{"formula": "BaSrSc4S4Se4", "sg": "C222, no. 21", "xc": "MS2", "remark": "doubtful: it includes the strain energy of another functional's geometry", "E_f [eV/atom]": -1.86}
{"formula": "Rb3Ca2TaO6", "sg": "C2/m, no. 12", "xc": "an estimate of Ce³⁺'s light (r²SCAN+U ΔSCF and a learned potential's force constants)", "estimated Ce³⁺ Stokes shift [eV]": 0.35, "estimated spectral width of each of the two luminescence bands of trivalent cerium at 300 K [meV]": 251}
{"formula": "K3GdI6", "sg": "C2, no. 5", "xc": "r²SCAN+rVV10", "cell volume per atom [Å3/atom]": 46.4}
{"formula": "In2GaAlAs4", "sg": "Amm2, no. 38", "xc": "r²SCAN", "lowest optical-branch frequency at the BZ center (negative for an imaginary mode) [cm^-1]": 47.04, "lattice thermal conductivity (κxx + κyy + κzz)/3 at 300 K [W/(m K)]": 20.25, "average lattice thermal conductivity of the isotopically pure crystal at 300 K [W/(m K)]": 20.33}
{"formula": "Co2VGa", "sg": "P4/mmm, no. 123", "xc": "r²SCAN", "Weiss temperature [K]": 369, "experimental value": "Co2VGa (L2_1, Fm-3m): Curie-Weiss temperature 360 K"}
{"formula": "Si (elemental silicon)", "case": "antimony–silicon complex (Sb_Si–Si_i)", "xc": "HSE", "remark": "the host may rearrange around Sb_Si–Si_i(-1)", "binding energy Eb (positive = bound) for (Sb_Si-Si_i) (q = -1) from Sb_Si (q = +1) + Si_i (q = -1) + e⁻ [eV]": 0.59}
{"formula": "In4As3P", "sg": "Pmm2, no. 25", "case": "hydrogen at an interstitial site (H_i), under the most favorable growth conditions for the defect", "xc": "r²SCAN+rVV10 with HSE06 band edges", "energy of defect formation with the Fermi level at the gap centre [eV]": 1.39}
{"formula": "Sr3Ag2In", "sg": "P4/mmm, no. 123", "xc": "r²SCAN", "energy width ΔE of the hyperbolic window [eV]": 0.00, "avg. Im ε_inter for λ from 800 to 2500 nm": 22}